DFT results

amorphous Si25.8Ba6Ge3.5O64.7; r²SCAN+rVV10 (remark: a learned potential made the glass); density ρ 3.12 g/cm^3
orthorhombic Pd5RhTi2 [#55]; r2SCAN; 3d-projected local density of states at the Fermi level per eV per titanium atom 0.27; 4d-projected local density of states at the Fermi level per eV per rhodium atom 0.83; 4d-projected local density of states at the Fermi level per eV per palladium atom 0.36
Ca2W3O8 [Cm]; r²SCAN+U; spontaneous polarization 48.8 μC/cm2; upper bound on the polarization switching barrier 70.6 meV atom⁻¹; upper bound on the polar well depth 70.6 meV atom⁻¹; E_nonpolar − E_polar 70.6 meV atom⁻¹
monoclinic Al2O7W2 [#12]; PBEsol (remark: without LO-TO splitting); highest-frequency Γ mode without LO–TO splitting 829 cm-1
hexagonal WC (10-10)/α-MoB (001) interface; r²SCAN+rVV10; work of separation per unit area 4.84 J/m2; minimum atom–atom distance between film and substrate 1.63 Å; Φ(film) − Φ(substrate) 0.940 eV
orthorhombic CsPdRbSe2 [#44]; r²SCAN+rVV10; electron DOS effective mass 3.0 m0; effective density of states in the conduction band at room temperature 1.3e+20 cm⁻³; energy separation to the next conduction band 2.27 eV; effective mass of holes 1.3 m0; valence-band density-of-states effective mass 1.4 m0; valence band effective density of states Nv at room temperature 4.4e+19 cm⁻³
tetragonal FeNi2RuY4 [#139], -2.25% equibiaxial strain in (110), other strain components zero; PET-OMat-S (machine-learned potential); ΔE vs. the undeformed cell 12.49 meV atom⁻¹; mean in-plane normal stress in the tension-positive convention -4.975 GPa
Na4AgF5 [Immm], S on F's site, site 2d at 0.5 0 0.5; r²SCAN with HSE06 band edges (remark: further charges may be stable); ZPL position for electron capture by a center of charge 0 1.72 eV; relaxation energy for electron capture in charge state 0 1.05 eV; average phonon energy for electron capture in charge state 0 36 meV; Huang–Rhys factor S (lower bound, electron capture, q = 0) 28.9; classical electron capture barrier for charge state 0 0.11 eV; free-to-bound emission peak (radiative electron capture, initial q = 0) 0.67 eV
tetragonal ordered Hg0.25Cd0.75Te [#115]; r²SCAN+rVV10; B/G ratio 3.17; speed of sound (longitudinal) 3.11 km/s; shear sound velocity 1.47 km/s; average sound speed v_avg 1.65 km/s; characteristic Debye temperature Θ 151 K; minimum phonon thermal conductivity 0.32 W/(m·K)
As4Te3Se3 [R3m]; AMSET without the carriers' screening of phonons (r²SCAN's bands fitted to HSE06's, with spin-orbit coupling); p-type carrier mobility at 600 K computed with AMSET 15 cm²/Vs; AMSET thermopower at 600 K for 10¹⁹ cm⁻³ hole doping 438 μV/K; hole drift mobility along the second-best axis at T = 600 K from AMSET 19 cm²/Vs; Fröhlich scattering rate for holes in the pristine material at 600 K 134.8 per ps; relative contribution of polar optical phonons to hole scattering in the pure crystal at 600 K 84 %; ratio of the maximum p-type power factor along the best axis to the worst-axis power factor at the same carrier concentration (AMSET, 600 K) 3.4
hexagonal O6RbScSe2 [#186]; PBEsol; lattice parameter a 5.621 Å; c-axis length 12.168 Å; vs experimental value: a = 5.593, c = 12.233 Å (298 K, diffraction)
tetragonal CsMgP [#129]; HSE06; calculated lowest direct bandgap 2.01 eV; calculated band gap in the presence of spin-orbit coupling 1.93 eV
CsW3Cl9 [P-3]; HSE06; calculated VBM–CBM gap 1.40 eV
tetragonal BaN2Zr [#129], interstitial H atom, growth conditions giving the lowest defect formation energy; r²SCAN with HSE06 band edges; ΔEf(q = +1) with the Fermi energy at the VBM -0.86 eV; ΔEf(q = -1) with the Fermi energy at the VBM 3.00 eV
orthorhombic IrLaMg4 [#51]; r2SCAN; electric field gradient Vzz at La -4.95 ×10²¹ V/m²; absolute value of the nuclear quadrupole coupling constant of lanthanum 24.7 MHz; max. NQR freq. (La) 5.27 MHz
monoclinic GaInO4Zn [#10], defect pair of a W dopant on an In site and a N dopant on an O site, ordered arrangement of the alloy atoms; HSE06; E(+/2+) - E_VBM 2.45 eV; E_CBM - E(+/2+) 0.53 eV
trigonal BaO8SSeSr [#156], +0.5% isotropic strain within the (10-10) plane; PBEsol; ΔE vs. the undeformed cell -0.260 meV atom⁻¹; mean in-plane normal stress in the tension-positive convention 0.408 GPa
ordered Hf0.5Zr0.5O2 [#7], zirconium–oxygen divacancy, ordered arrangement of the alloy atoms; r2SCAN (remark: the host may rearrange around v_O–v_Zr(+2); a lower state of v_O–v_Zr(+2) may be missing; the host may rearrange around v_O–v_Zr(+1)); E(+/2+) - E_VBM 0.45 eV
cotunnite (PbCl2) [Pnma], holes; r²SCAN + SOC; thermoelectric power at room temperature and a carrier density of 1e+18 cm⁻³ 694 μV/K; thermoelectric power at room temperature and a carrier density of 1e+19 cm⁻³ 496 μV/K; thermoelectric power at room temperature and a carrier density of 1e+20 cm⁻³ 300 μV/K; thermoelectric power at room temperature and a carrier density of 1e+21 cm⁻³ 127 μV/K
Mo2MnGaN [P4/mmm]; r2SCAN; interband part of Im ε(ω) at a photon energy of 0.5 eV 51; interband part of Im ε(ω) at a photon energy of 0.75 eV 37; interband part of Im ε(ω) at a photon energy of 1 eV 31; interband part of Im ε(ω) at a photon energy of 1.25 eV 38; interband part of Im ε(ω) at a photon energy of 1.5 eV 31; interband part of Im ε(ω) at a photon energy of 2 eV 20
triclinic Au2BaSSe3Sn [#1]; r2SCAN (remark: signs depend on the cell's orientation); d13 (SHG) -5.44 pm/V; d33 (SHG) 4.31 pm/V; d14 (SHG) 3.76 pm/V; d32 (SHG) -0.15 pm/V
orthorhombic As2Bi2Sc5 [#64]; r2SCAN; 3d-projected local density of states at the Fermi level per eV per scandium atom 0.92; 6s-projected local density of states at the Fermi level per eV per bismuth atom 0.008; 6p-projected local density of states at the Fermi level per eV per bismuth atom 0.084; 4s-projected local density of states at the Fermi level per eV per arsenic atom 0.009; 4p-projected local density of states at the Fermi level per eV per arsenic atom 0.065
hexagonal AsBeCs [#194]; r²SCAN+rVV10; formation energy per atom -0.49 eV per atom
orthorhombic Ru2ScY2 [#71]; r2SCAN; 400–700 nm absorption cross section per volume of a sphere in water in the small-particle limit 13 μm²/μm³; 700–1350 nm absorption cross section per volume of a sphere in water in the small-particle limit 5.1 μm²/μm³
monoclinic AlGaLa2O6 [#12], temperature: 600 K; r2SCAN; frequency below which phonons contribute 50% of κL 95 cm-1; frequency below which phonons contribute 90% of κL 503 cm-1
tetragonal Cu2GaZr [#123]; BEEF-vdW (remark: doubtful: it includes the strain energy of another functional's geometry); formation energy per atom -0.17 eV per atom
HfSe [I41md]; r2SCAN; 5d-projected local density of states at the Fermi level per eV per hafnium atom 0.022; 4p-projected local density of states at the Fermi level per eV per selenium atom 0.001
delafossite AgO2Yb; r2SCAN; average electron effective mass 13.00 m0
tetragonal Mg5Sc4Sr [#123]; r2SCAN; average Bader volume per Sr atom 24.3 Å3; average Bader volume per Sc atom 19.3 Å3; average Bader volume per Mg atom 30.9 Å3
1L-GaGeTe/1L-InSe; HSE06 with r²SCAN's spin-orbit shift; calculated bandgap of the bottom layer 2.388 eV; calculated bandgap of the top layer 1.585 eV
monoclinic AuPdSb2Sn6(100) surface [#5], film thickness 5.8 Å; LDA (remark: doubtful: the cells may differ in a second way, such as a distortion that only some of them made, so their differences needn't come from the stated change); workfunction 4.20 eV
triclinic AuPS4 [#2]; r²SCAN+rVV10; hull distance 0.0 meV atom⁻¹; atomisation energy per atom 3.46 eV per atom; density ρ 3.86 g/cm^3; DFT+SOC formation energy -0.187 eV per atom